DFT results

Within GGA-PBEsol, zinc-blende AlP in F-43m (at 8 GPa) is found to have a bulk modulus of 118 GPa. Experimentally, AlP (F-43m) at ambient pressure has a bulk modulus of 95 GPa.

Within PET-OMAD-S (machine-learned potential), Sn3SiC4 in P-43m is found to have a bulk modulus of 148 GPa.

YMgNi in Cmcm was studied in r²SCAN, where its bulk modulus equals 60 GPa.

Within GGA-PBEsol, SnSi3 in P3m1 is found to have a bulk modulus of 73 GPa.

Within GGA-PBEsol, macedonite (lead(II) titanate) is found to have a bulk modulus of 73 GPa. In the lab, it shows a bulk modulus of 82.4 GPa (tetragonal perovskite, powder, 298 K, Birch-Murnaghan fit, K0' fixed at 4, diamond-anvil X-ray diffraction).

Pb2W in P6222 was studied in GGA-PBEsol, where its bulk modulus equals 109 GPa.

Within GGA-PBE, CrB4 in Pnnm is found to have a bulk modulus of 270 GPa. Experiment gives CrB4 (Pnnm) a bulk modulus of 232 GPa.

Within r²SCAN, Eu3S2F4 in I4/mmm is found to have a bulk modulus of 88 GPa.

Within r2SCAN+U, Ho2CoPa4O14 in C2 is found to have a bulk modulus of 200 GPa.

Within GGA-PBEsol, L12 lanthanum tristannide is found to have a bulk modulus of 64 GPa. In experiments on LaSn3 (Pm-3m), the bulk modulus is 51.5 GPa (295 K, from elastic constants of the neutron phonon dispersion).

Within r2SCAN+U, Ba2ScWO6 in I4/mmm is found to have a bulk modulus of 161 GPa.

Within MACE-MPA-0 (machine-learned potential), GePb2SiC3Sn in Pmm2 is found to have a bulk modulus of 87 GPa.